1. La3Pt8Cu in R3m: DFT (r2SCAN) principal component of the electric field gradient at the copper site -2.54 ×10²¹ V/m², Cu-site field-gradient asymmetry parameter 0.00, magnitude of the Cu quadrupole coupling constant 13.5 MHz, highest zero-field quadrupole resonance frequency of the Cu nuclei 6.75 MHz
2. MoNi9Ga2 in P4/mmm: DFT (r2SCAN) calculated energy band gap 0.00 eV
3. antifluorite Li2Se in Fm-3m: r²SCAN+rVV10 atomic volume 17.7 Å^3/atom; vs experiment: volume = 18.05 Å³/atom (diffraction)
4. VC10N2H8F3 in I222: r²SCAN+rVV10 nitrogen 2p occupation number per atom 3.1, occupied N 2p band center relative to the valence band maximum -5.52 eV, hydrogen 1s occupation number per atom 0.6, occupied H 1s band center relative to the valence band maximum -7.08 eV, vanadium 3d occupation number per atom 3.0, occupied V 3d band center relative to the valence band maximum -2.49 eV